First-principles data

## NiPd2F8 [C2/m]
HSE06 results
size of the largest magnetic moment inside any nickel atomic sphere: 1.74 μB
size of the largest magnetic moment inside any palladium atomic sphere: 0.60 μB

## IrZnCuO4 [Imma]
HSE06 results
size of the largest magnetic moment inside any copper atomic sphere: 0.72 μB
size of the largest magnetic moment inside any iridium atomic sphere: 0.50 μB
size of the largest magnetic moment inside any oxygen atomic sphere: 0.16 μB

## KNi4P3O12 [Pnnm]
HSE06 results
size of the largest magnetic moment inside any nickel atomic sphere: 1.72 μB

## Re2Yb5O12 [C2/m]
HSE06 results
size of the largest magnetic moment inside any ytterbium atomic sphere: 0.98 μB
size of the largest magnetic moment inside any rhenium atomic sphere: 0.22 μB

## TaSrF6 [R-3m]
HSE06 results
size of the largest magnetic moment inside any tantalum atomic sphere: 0.41 μB

## VNaBr4 [P-1]
HSE06 results
size of the largest magnetic moment inside any vanadium atomic sphere: 1.86 μB

## MnLi2O2 [P-3m1]
HSE06 results
size of the largest magnetic moment inside any manganese atomic sphere: 4.29 μB

## AlAg6F12 [R-3]
HSE06 results
size of the largest magnetic moment inside any silver atomic sphere: 0.33 μB
size of the largest magnetic moment inside any fluorine atomic sphere: 0.15 μB

## Co2NaF6 [C2/m]
HSE06 results
size of the largest magnetic moment inside any cobalt atomic sphere: 2.97 μB
size of the largest magnetic moment inside any fluorine atomic sphere: 0.14 μB

## VFeAsO6 [P42nm]
HSE06 results
size of the largest magnetic moment inside any iron atomic sphere: 4.02 μB
size of the largest magnetic moment inside any vanadium atomic sphere: 0.81 μB

## InPbTl2Br6 [R3]
HSE06 results
size of the largest magnetic moment inside any indium atomic sphere: 0.28 μB

## TiMn7Ca5Sr3O24 [Cm]
HSE06 results
size of the largest magnetic moment inside any manganese atomic sphere: 2.56 μB

## Ba3CoSb2O9 [P-3m1]
HSE06 results
size of the largest magnetic moment inside any cobalt atomic sphere: 2.65 μB
lab value: Ba3CoSb2O9 (6-layer polytype, P63/mmc): ordered moment = 1.35 μB (for Co, 2.3 K, powder neutron diffraction)

## CrMg2Br6 [C2/m]
HSE06 results
size of the largest magnetic moment inside any chromium atomic sphere: 3.57 μB

## AgRb2Cl2F2 [I4/mmm]
HSE06 results
size of the largest magnetic moment inside any silver atomic sphere: 0.52 μB
size of the largest magnetic moment inside any chlorine atomic sphere: 0.14 μB

## HgNa2Cs3F9 [P-3m1]
HSE06 results
size of the largest magnetic moment inside any mercury atomic sphere: 0.55 μB
size of the largest magnetic moment inside any fluorine atomic sphere: 0.24 μB

## AlCa2F8 [C2/m]
HSE06 results
size of the largest magnetic moment inside any fluorine atomic sphere: 0.46 μB

## WHCl6 [P-1]
HSE06 results
size of the largest magnetic moment inside any tungsten atomic sphere: 0.56 μB

## double perovskite RuCoY2O6
HSE06 results
size of the largest magnetic moment inside any cobalt atomic sphere: 2.60 μB
size of the largest magnetic moment inside any ruthenium atomic sphere: 1.17 μB
lab value: ordered moment = 1.71 μB (for Co), ordered moment = 0.51 μB (for Ru)

## CrAgO2F2 [P21/m]
HSE06 results
size of the largest magnetic moment inside any chromium atomic sphere: 1.17 μB
size of the largest magnetic moment inside any oxygen atomic sphere: 0.36 μB
size of the largest magnetic moment inside any silver atomic sphere: 0.16 μB

## TiRbP2O7 [P21/c]
HSE06 results
size of the largest magnetic moment inside any titanium atomic sphere: 0.71 μB

## VAlLiF6 [P-31c]
HSE06 results
size of the largest magnetic moment inside any vanadium atomic sphere: 2.29 μB

## W2NiLa2Ba2O12 [R-3m]
HSE06 results
size of the largest magnetic moment inside any nickel atomic sphere: 1.71 μB
lab value: W2NiLa2Ba2O12 (R-3): ordered moment = 1.94 μB (for Ni, 1.7 K, neutron powder diffraction)

## Re2La5O12 [C2/m]
HSE06 results
size of the largest magnetic moment inside any rhenium atomic sphere: 0.82 μB
size of the largest magnetic moment inside any oxygen atomic sphere: 0.11 μB